Simulation summary

According to DFT-r2SCAN, FrFeF6 in R-3 (on the lattice of FrOsF6) has a lowest Γ-point phonon frequency excluding acoustic modes (imaginary reported as negative) of 19.87 1/cm.
According to MACE-MPA-0 (machine-learned potential), Sr2IrCd in Cm (+2.25% biaxial strain in the (001) plane, other dimensions held) has a lowest Γ-point phonon frequency excluding acoustic modes (imaginary reported as negative) of 68.57 1/cm.
At the PET-OMat-S (machine-learned potential) level, Mg2ScZn intermetallic in P4mm shows a lowest Γ-point phonon frequency excluding acoustic modes (imaginary reported as negative) of 136.3 1/cm.
At the DFT-HSE06 level, the titanium vanadium palladium silicide TiVPd2Si4 in P4/mmm shows a lowest Γ-point phonon frequency excluding acoustic modes (imaginary reported as negative) of 59.66 1/cm.
According to MACE-MPA-0 (machine-learned potential), MgSc2SiO6 in R-3 has a lowest Γ-point phonon frequency excluding acoustic modes (imaginary reported as negative) of 222.4 1/cm.
At the DFT-PBEsol level, TaVNi6 intermetallic in Cmmm (+3% uniaxial strain along [100]) shows a lowest Γ-point phonon frequency excluding acoustic modes (imaginary reported as negative) of 103.8 1/cm.
According to r²SCAN+D3(BJ), SiCl4 in C2/c (at 3 GPa) has a lowest Γ-point phonon frequency excluding acoustic modes (imaginary reported as negative) of 65.99 1/cm.
According to MACE-MPA-0 (machine-learned potential), the copper manganese antimonide CuMnSb in P4/nmm has a lowest Γ-point phonon frequency excluding acoustic modes (imaginary reported as negative) of 59.04 1/cm.
At the rev-vdW-DF2 level, NbPt2 intermetallic in Immm shows a lowest Γ-point phonon frequency excluding acoustic modes (imaginary reported as negative) of 106.4 1/cm.
According to DFT-r2SCAN, La3In2 intermetallic in Immm (-2.4% biaxial strain in the (010) plane) has a lowest Γ-point phonon frequency excluding acoustic modes (imaginary reported as negative) of -33.92 1/cm.
At the PET-OMat-S (machine-learned potential) level, Y2Au5P2 in P4/mmm shows a lowest Γ-point phonon frequency excluding acoustic modes (imaginary reported as negative) of -35.39 1/cm.
According to DFT-PBEsol, the zinc aluminum oxide ZnAl2O4 in Cmcm has a lowest Γ-point phonon frequency excluding acoustic modes (imaginary reported as negative) of 56.82 1/cm, an average high-frequency dielectric constant of 3.838 and a zero-frequency electronic refractive index (directional average) of 1.959. In the lab, ZnAl2O4 (gahnite (spinel), Fd-3m) shows a refractive index of 1.805 (at 589 nm, natural mineral).
At the AM05 level, Sc2CH2 in P-3m1 shows a lowest Γ-point phonon frequency excluding acoustic modes (imaginary reported as negative) of 220.3 1/cm.
According to DFT-PBEsol, Sc4Au6CuPd in I4mm has a lowest Γ-point phonon frequency excluding acoustic modes (imaginary reported as negative) of 45.19 1/cm.
At the PET-OMat-S (machine-learned potential) level, YAu2Ge2 in I4/mmm (at 6 GPa) shows a lowest Γ-point phonon frequency excluding acoustic modes (imaginary reported as negative) of 32.46 1/cm.
According to DFT-PBEsol, the sodium thallium calcium sulfide NaTlCaS2 in C2/m has a lowest Γ-point phonon frequency excluding acoustic modes (imaginary reported as negative) of 19.06 1/cm, an average high-frequency dielectric constant of 6.236 and a zero-frequency electronic refractive index (directional average) of 2.497.
At the HSE06+D3 level, TeCl3 in Cm (at 6 GPa) shows a lowest Γ-point phonon frequency excluding acoustic modes (imaginary reported as negative) of 60.37 1/cm.
According to BEEF-vdW, anti-CdCl2-type Y2C (+1.6% biaxial strain in the (0001) plane, other dimensions held) has a lowest Γ-point phonon frequency excluding acoustic modes (imaginary reported as negative) of 123.3 1/cm.
According to SevenNet-l3i5 (machine-learned potential), Cu3Rh2Pt intermetallic in P3m1 has a lowest Γ-point phonon frequency excluding acoustic modes (imaginary reported as negative) of 47.77 1/cm.
According to DFT-PBEsol, the zinc sulfide ZnS in P63mc (at 10 GPa) has a lowest Γ-point phonon frequency excluding acoustic modes (imaginary reported as negative) of 18.51 1/cm, an average high-frequency dielectric constant of 6.111, a zero-frequency electronic refractive index (directional average) of 2.472 and a birefringence Δn (n_e − n_o) of 0.005. Experimentally, ZnS (F-43m) at ambient pressure has an electronic permittivity of 5.13 and a refractive index of 2.1934 (polycrystal, at 10500 nm, 295 K). Experimentally, ZnS (wurtzite, P63mc) at ambient pressure has a size of the birefringence of 0.004 (single crystal, at 1400 nm).
At the DFT-r2SCAN level, Ga2BN2P in Imm2 shows a lowest Γ-point phonon frequency excluding acoustic modes (imaginary reported as negative) of 183.5 1/cm, a mean κ_lat (T = 300 K) of 81.31 W/m·K and an average lattice thermal conductivity of the isotopically pure crystal at room temperature of 86.92 W/m·K.
At the SevenNet-l3i5 (machine-learned potential) level, CrAu3 intermetallic in Pm-3m shows a lowest Γ-point phonon frequency excluding acoustic modes (imaginary reported as negative) of 53.18 1/cm.
According to DFT-r2SCAN, the cesium zinc scandium fluoride CsZnScF6 in P312 has a lowest Γ-point phonon frequency excluding acoustic modes (imaginary reported as negative) of 58.89 1/cm, an average high-frequency dielectric constant of 2.049, a zero-frequency electronic refractive index (directional average) of 1.431 and a birefringence Δn (n_e − n_o) of -0.033.
At the DFT-r2SCAN level, HfRhCuSn in F-43m shows a lowest Γ-point phonon frequency excluding acoustic modes (imaginary reported as negative) of 102.1 1/cm.
At the DFT-HSE06 level, Zr4AuIn3 in P4/mmm shows a lowest Γ-point phonon frequency excluding acoustic modes (imaginary reported as negative) of 53.35 1/cm.
At the DFT-r2SCAN level, ordered Zn0.25Hg0.75Se0.25Te0.75 in R3m shows a lowest Γ-point phonon frequency excluding acoustic modes (imaginary reported as negative) of 10.96 1/cm, a κ_ph(300 K) perpendicular to the c axis of 0.379 W/m·K and a lattice thermal conductivity parallel to c (300 K) of 0.399 W/m·K.
According to AM05, the hafnium rhodium boride HfRh3B in Pm-3m has a lowest Γ-point phonon frequency excluding acoustic modes (imaginary reported as negative) of 107.9 1/cm.
According to DFT-PBEsol, the iron nickel oxide FeNiO3 in R-3 (remark: doubtful) has a lowest Γ-point phonon frequency excluding acoustic modes (imaginary reported as negative) of 209.7 1/cm.
According to PET-OMAD-S (machine-learned potential), InAl3AsSb3 in R3m has a lowest Γ-point phonon frequency excluding acoustic modes (imaginary reported as negative) of 31.60 1/cm, a mean κ_lat (T = 300 K) of 8.991 W/m·K, a κ_ph(300 K) perpendicular to the c axis of 11.14 W/m·K, a lattice thermal conductivity parallel to c (300 K) of 4.698 W/m·K and an average lattice thermal conductivity of the isotopically pure crystal at room temperature of 9.062 W/m·K.
According to DFT-r2SCAN, Ga2InAsSb2 in P3m1 has a lowest Γ-point phonon frequency excluding acoustic modes (imaginary reported as negative) of 36.71 1/cm.
According to DFT-r2SCAN, CaF2 in Fm-3m (-2.25% uniaxial strain along [111]) has a lowest Γ-point phonon frequency excluding acoustic modes (imaginary reported as negative) of 268.1 1/cm, a mean κ_lat (T = 300 K) of 12.66 W/m·K, a κ_ph(300 K) perpendicular to the c axis of 12.04 W/m·K, a lattice thermal conductivity parallel to c (300 K) of 13.89 W/m·K and an average lattice thermal conductivity of the isotopically pure crystal at room temperature of 12.75 W/m·K. Experimentally, unstrained CaF2 (Fm-3m) has a thermal conductivity of 9.7 W/(m K). Experimentally, unstrained CaF2 (cubic, Fm-3m) has a thermal conductivity of 10 W/(m K). Experimentally, unstrained CaF2 (fluorite, Fm-3m) has a thermal conductivity of 9.71 W/(m K).
At the PET-MAD-S 1.6+D3(BJ) (machine-learned potential) level, the cesium aluminum fluoride Cs2AlF5 in P4/mmm shows a lowest Γ-point phonon frequency excluding acoustic modes (imaginary reported as negative) of 61.50 1/cm.